{"compound": "tetragonal AlCd2AgSe4", "space_group": "I-42m", "system": "free carriers (electrons)", "method": "HSE06 + SOC", "thermoelectric power (TEP) at 300 K with doping of 1e+18 per cubic centimetre [μV K⁻¹]": -249, "thermoelectric power (TEP) at 300 K with doping of 1e+19 per cubic centimetre [μV K⁻¹]": -90, "thermoelectric power (TEP) at 300 K with doping of 1e+20 per cubic centimetre [μV K⁻¹]": -24}
{"compound": "ZrSe2", "space_group": "R-3m", "method": "r²SCAN+rVV10", "electron effective mass m* [m_e]": 0.44}
{"compound": "tetragonal Ta3BC2", "space_group": "I4/mmm", "method": "r2SCAN meta-GGA", "volume [A^3/atom]": 11.4}
{"compound": "Sr3AlAs3", "space_group": "Cmce", "system": "at 300 K", "method": "r²SCAN+rVV10", "κ_lat (a axis) [W/(m·K)]": 1.7, "b-axis lattice thermal conductivity [W/(m·K)]": 1.6, "κL,c [W/(m·K)]": 2.1}
{"compound": "orthorhombic NpNiBa2S5", "space_group": "Cmc21", "method": "r²SCAN+rVV10 shifted to the HSE06 gap", "zero-frequency electronic refractive index": 2.41, "ε_inf": 5.80, "optical constant n at 589 nm": 2.69, "birefringence Δn at long wavelengths": 0.206, "589 nm birefringence": 0.451, "direct-transition absorption onset at α = 1 × 10⁴ cm⁻¹ [eV]": 2.06}
{"compound": "triclinic Ba2As6O11", "space_group": "P1", "method": "r2SCAN meta-GGA", "remark": "signs depend on the cell's orientation", "d14 (SHG) [pm/V]": -0.28, "d16 (SHG) [pm/V]": 0.26, "d31 (SHG) [pm/V]": -0.23, "d12 (SHG) [pm/V]": -0.11}
{"compound": "monoclinic NiP4", "space_group": "C2/m", "method": "r2SCAN meta-GGA", "imaginary part of the interband dielectric function at 3 eV": 10, "imaginary part of the interband dielectric function at 5 eV": 11}
{"compound": "tetragonal IrRh3", "space_group": "I4/mmm", "method": "r2SCAN meta-GGA", "bulk modulus B [GPa]": 308}
{"compound": "tetragonal Al4Ga2HgLa", "space_group": "P4/mmm", "method": "DFT (PBEsol)", "elastic modulus C33 [GPa]": 138.5, "elastic modulus C44 [GPa]": 56.92, "Poisson's ratio νH in the Hill approximation": 0.279, "longitudinal sound speed in the polycrystalline material [km/s]": 4.602, "shear sound speed (polycrystalline) [km/s]": 2.547, "Debye temperature ΘD from the average sound velocity [K]": 310.7}
{"compound": "trigonal Ga2Au2LaSr", "space_group": "P-3m1", "method": "DFT (PBEsol)", "lowest zone-center optical phonon frequency (negative if imaginary) [cm⁻¹]": 59.72}
{"compound": "cubic AlIrV6", "space_group": "Pm-3", "method": "r2SCAN meta-GGA", "V-site Vzz [×10²¹ V/m²]": -2.71, "EFG asymmetry parameter η at the V site": 0.47, "abs(CQ) for V [MHz]": 3.41, "highest NQR transition frequency for V [MHz]": 0.713, "Ir-site Vzz [×10²¹ V/m²]": 0.00, "Al-site Vzz [×10²¹ V/m²]": 0.00}
{"compound": "scheelite YLiF4", "method": "r²SCAN0", "volume [A^3/atom]": 11.7, "lab value": "volume = 11.93 Å³/atom (diffraction)"}
{"compound": "monoclinic UCuBr6", "space_group": "C2", "method": "r²SCAN+rVV10", "m*_DOS (electrons) [m_e]": 5.4, "NC (300 K) [cm⁻³]": 3.2e+20, "energy difference from the first conduction band to the next with the same spin [eV]": 0.00, "energy distance to the bottom of the conduction band of opposite spin [eV]": 0.49, "hole effective mass [m_e]": 15, "density of states effective mass of holes [m_e]": 7.1}
{"compound": "Cu2GeS3", "space_group": "Imm2", "method": "HSE06 hybrid DFT", "remark": "doubtful", "computed band-gap energy [eV]": 0.70, "lab value": "Cu2GeS3 (Cc): band gap = 1.59 eV (exciton photoluminescence)"}
{"compound": "hexagonal Zr5Ge3B", "space_group": "P63/mcm", "method": "r2SCAN meta-GGA", "imaginary part of the interband dielectric function at 0.5 eV": 59, "imaginary part of the interband dielectric function at 0.75 eV": 21, "imaginary part of the interband dielectric function at 1 eV": 19, "imaginary part of the interband dielectric function at 1.25 eV": 19, "imaginary part of the interband dielectric function at 1.5 eV": 15, "imaginary part of the interband dielectric function at 2 eV": 19}
{"compound": "orthorhombic InPt6Rh5", "space_group": "Cmmm", "method": "r²SCAN + SOC", "theoretical maximum energy product [kJ/m³]": 23, "spin-only magnetisation [T]": 0.34}
{"compound": "α-GaN", "system": "magnesium–phosphorus defect pair (Mg_Ga–P_N)", "method": "HSE06 hybrid DFT", "remark": "Mg_Ga–P_N can rearrange into a lower defect; shallow levels aren't counted", "lowest stable net charge [e]": -1}
{"compound": "orthorhombic AgRb2Cl3(001) surface", "space_group": "Pnma", "system": "Ag-terminated, with Cl beneath, from the bulk band edges", "method": "HSE06 hybrid DFT", "surface EA [eV]": 2.59}
{"compound": "Y2Ge3Te6", "space_group": "C2/m", "method": "derived from HSE06, and from the study of doping limits (r²SCAN+rVV10, against HSE06's band edges)", "separation of the n-type and p-type Fermi-level pinning energies [eV]": -0.30}
{"compound": "LaAuBi", "space_group": "R-3m", "method": "r²SCAN+rVV10", "stiffness matrix element C11 [GPa]": 93.0, "stiffness matrix element C12 [GPa]": 57.7, "stiffness matrix element C13 [GPa]": 51.4, "stiffness matrix element C33 [GPa]": 94.0, "stiffness matrix element C44 [GPa]": 29.8, "stiffness matrix element C14 [GPa]": -6.8}
{"compound": "orthorhombic Bi2InPd8", "space_group": "Immm", "method": "PBEsol+DMFT at 600 K with a fixed double counting, paramagnetic", "energy gap from paramagnetic DMFT [eV]": 0.0, "m*/m_DFT from DMFT": 1.00, "DMFT Sommerfeld coefficient Cel/T per formula unit [mJ/(mol K²)]": 8.7, "largest instantaneous local magnetic moment along one axis from DMFT [Bohr magnetons]": 0.67, "DMFT long-time local moment along one axis in the paramagnetic state, maximum over sites [Bohr magnetons]": 0.00}
{"compound": "tetragonal Pd7HfAs2", "space_group": "I4/mmm", "method": "r2SCAN meta-GGA", "bulk modulus B [GPa]": 162}
{"compound": "monoclinic Na2SbAsTe4", "space_group": "P2/m", "method": "r²SCAN+rVV10", "me*[010] [m_e]": 0.11, "effective mass of electrons along the crystallographic a axis [m_e]": 0.14, "effective electron mass along c* [m_e]": 0.63}
{"compound": "triclinic C14H12Br2O2", "space_group": "P-1", "method": "r²SCAN+rVV10", "E_above_hull [meV per atom]": 184, "cohesive energy Ec [eV atom⁻¹]": 4.98, "ρ [g/cm^3]": 2.01}
{"compound": "tetragonal Mn3Ta5", "space_group": "P4/mmm", "method": "r2SCAN meta-GGA", "remark": "metallic, and in good metals electrons carry most of the heat", "B/G ratio": 2.09, "P-wave velocity VP [km/s]": 5.19, "shear-wave speed cs [km/s]": 2.80, "average sound velocity [km/s]": 3.13, "TD [K]": 377, "minimal lattice thermal conductivity (k_min) [W/(m·K)]": 0.98}
{"compound": "monoclinic In3Ti4Y2C3", "space_group": "C2/c", "method": "r2SCAN meta-GGA", "mean atoms-in-molecules (AIM) charge on Y [e]": 1.69, "mean atoms-in-molecules (AIM) charge on Ti [e]": 1.47, "mean atoms-in-molecules (AIM) charge on In [e]": -0.97, "mean atoms-in-molecules (AIM) charge on C [e]": -2.12}
{"compound": "Mn2RhO6", "space_group": "P-31m", "method": "r²SCAN+U+rVV10 shifted to the HSE06 gap", "RI at 589 nm (polarization ⊥ c)": 2.96, "refractive index n in the crystallographic c direction at λ = 589 nm": 2.48}
{"compound": "orthorhombic CeBaO3", "space_group": "Pnma", "method": "r2SCAN meta-GGA", "highest longitudinal-optic (LO) polar mode frequency [cm⁻¹]": 589}
{"compound": "monoclinic Zn6Ba3Si4TeO20", "space_group": "C2/m", "system": "free carriers (electrons)", "method": "r²SCAN + SOC", "(PF/τ)_max (300 K) [×10¹⁰ W/(m K² s)]": 2.7, "(PF/τ)_max (600 K) [×10¹⁰ W/(m K² s)]": 7.2, "(PF/τ)_max (900 K) [×10¹⁰ W/(m K² s)]": 12}
{"compound": "monoclinic Sc6S5", "space_group": "C2/m", "method": "r2SCAN meta-GGA", "ħω_ph at 50% of cumulative ρ(77 K) [meV]": 19}
{"compound": "ScZnGaSn", "space_group": "Pmmm", "method": "r2SCAN meta-GGA", "Sn-site Vzz [×10²¹ V/m²]": 16.0, "EFG asymmetry parameter η at the Sn site": 0.24}
{"compound": "V10Ge6C", "space_group": "P-31m", "method": "r2SCAN meta-GGA", "site-resolved magnetic moment (C) [Bohr magnetons]": -0.04}